Calculated properties

At the PET-OMat-S (machine-learned potential) level, WO₃ (tungstia) in No. 113 (-0.75% biaxial strain in the (100) plane) (remark: doubtful; without LO-TO splitting) shows a highest optical phonon frequency at Γ of 986 cm⁻¹.

According to rVV10, VCu₂S₄ in No. 111 (remark: without LO-TO splitting) has a highest optical phonon frequency at Γ of 446 cm⁻¹.

According to r²SCAN, CdLaMg₂P₃ in No. 194 (remark: without LO-TO splitting) has a highest optical phonon frequency at Γ of 413 cm⁻¹.

According to HSE06, Al₃PtLa₂ in No. 166 (remark: without LO-TO splitting) has a highest optical phonon frequency at Γ of 305 cm⁻¹.

According to r2SCAN+rVV10, orthorhombic potassium tetrathioantimonate (remark: without LO-TO splitting) has a highest optical phonon frequency at Γ of 377 cm⁻¹. Experiment gives K3SbS4 (Cmc21) a highest zone-centre phonon of 390 cm⁻¹ (powder, Raman).

At the LDA level, Ba₃Na₃AsSb₂ in No. 189 (remark: without LO-TO splitting) shows a highest optical phonon frequency at Γ of 183 cm⁻¹.

According to r2SCAN+rVV10, SmRb₃P₂S₈ in No. 4 (remark: without LO-TO splitting) has a highest optical phonon frequency at Γ of 612 cm⁻¹.

At the MACE-MPA-0 (machine-learned potential) level, Cu₃AuNi₂ in No. 123 (remark: without LO-TO splitting) shows a highest optical phonon frequency at Γ of 230 cm⁻¹.

According to PBEsol, Au3AsTe4 in I-42m (remark: without LO-TO splitting) has a highest optical phonon frequency at Γ of 171 cm⁻¹.

According to HISS, PtPd₂Ta in No. 123 (on the lattice of VPd2Pt) (remark: without LO-TO splitting) has a highest optical phonon frequency at Γ of 217 cm⁻¹.

At the r2SCAN+U+rVV10 level, α-VTeO₄ in No. 14 (remark: without LO-TO splitting) shows a highest optical phonon frequency at Γ of 915 cm⁻¹.

At the r2SCAN+rVV10 level, PaOBr₃ (protactinium(V) oxybromide) in No. 12 (remark: without LO-TO splitting) shows a highest optical phonon frequency at Γ of 583 cm⁻¹.

According to r²SCAN, double perovskite NbScBa₂O₆ (remark: without LO-TO splitting) has a highest optical phonon frequency at Γ of 794 cm⁻¹.

At the PET-OMAD-S (machine-learned potential) level, KN₃ (potassium azide) in No. 166 (remark: without LO-TO splitting) shows a highest optical phonon frequency at Γ of 2140 cm⁻¹. In experiments on KN3 (I4/mcm), the highest zone-centre phonon is 2002 cm⁻¹ (infrared).

At the MACE-MPA-0 (machine-learned potential) level, Ag3CuCl4 in I-42m (remark: without LO-TO splitting) shows a highest optical phonon frequency at Γ of 215 cm⁻¹.

According to r²SCAN, Al₄InBAs₆ in No. 156 (remark: without LO-TO splitting) has a highest optical phonon frequency at Γ of 616 cm⁻¹.

At the r²SCAN level, Sn₂Pt₂Rh in No. 164 (on the lattice of RhPt2Ga2) (remark: without LO-TO splitting) shows a highest optical phonon frequency at Γ of 269 cm⁻¹.

According to rVV10, SO₂ (sulfurous anhydride) in No. 1 (at 0.5 GPa) (remark: without LO-TO splitting) has a highest optical phonon frequency at Γ of 1213 cm⁻¹. In the lab, SO2 (Aea2) at ambient pressure shows a highest zone-centre phonon of 1322 cm⁻¹ (infrared absorption).

At the HISS level, CsGeBiI6 in P312 (remark: without LO-TO splitting) shows a highest optical phonon frequency at Γ of 150 cm⁻¹.

At the HSE06 level, CuPd₃Fe₂ in No. 123 (remark: without LO-TO splitting) shows a highest optical phonon frequency at Γ of 234 cm⁻¹.

According to LDA, ZnHg₂Se₃ in No. 156 (at 8 GPa) (remark: without LO-TO splitting) has a highest optical phonon frequency at Γ of 267 cm⁻¹.

According to PBEsol, SrMg3SnN4 in Cm (+1.5% biaxial strain in the (001) plane) (remark: without LO-TO splitting) has a highest optical phonon frequency at Γ of 698 cm⁻¹.

According to PET-OMat-S (machine-learned potential), Lu2CuAu in Fm-3m (remark: without LO-TO splitting) has a highest optical phonon frequency at Γ of 113 cm⁻¹.

According to r2SCAN+D3(BJ), BeS in P-3m1 (on the lattice of BeSe) (remark: without LO-TO splitting) has a highest optical phonon frequency at Γ of 523 cm⁻¹.

According to PBEsol, Zn₃AuLa in No. 107 (remark: without LO-TO splitting) has a highest optical phonon frequency at Γ of 192 cm⁻¹.

According to HSE06, PbGeAs₂ in No. 122 (remark: without LO-TO splitting) has a highest optical phonon frequency at Γ of 278 cm⁻¹.

According to SevenNet-0+D3(BJ) (machine-learned potential), Bi₃SbS₃Te₃ in No. 6 (-0.8% uniaxial strain along [010]) (remark: without LO-TO splitting) has a highest optical phonon frequency at Γ of 212 cm⁻¹.

According to HSE06, In₂Cu₂NiAuTa₂ in No. 115 (remark: without LO-TO splitting) has a highest optical phonon frequency at Γ of 203 cm⁻¹.

At the PET-OMat-S (machine-learned potential) level, GaMn₃Hf₂ in No. 166 (-0.5% biaxial strain in the (0001) plane) (remark: without LO-TO splitting) shows a highest optical phonon frequency at Γ of 337 cm⁻¹.

According to PBEsol, ZnS in Pmmn (remark: without LO-TO splitting) has a highest optical phonon frequency at Γ of 374 cm⁻¹. Measurements on ZnS (F-43m) find a highest zone-centre phonon of 276.9 cm⁻¹ (inelastic neutron scattering at room temperature).

According to GFN1-xTB (tight binding), Ga₂InP₃ in No. 119 (+1.2% biaxial strain in the (001) plane) (remark: without LO-TO splitting) has a highest optical phonon frequency at Γ of 341 cm⁻¹.

At the PBEsol level, Ni₆TiP₄ in No. 187 (remark: without LO-TO splitting) shows a highest optical phonon frequency at Γ of 448 cm⁻¹.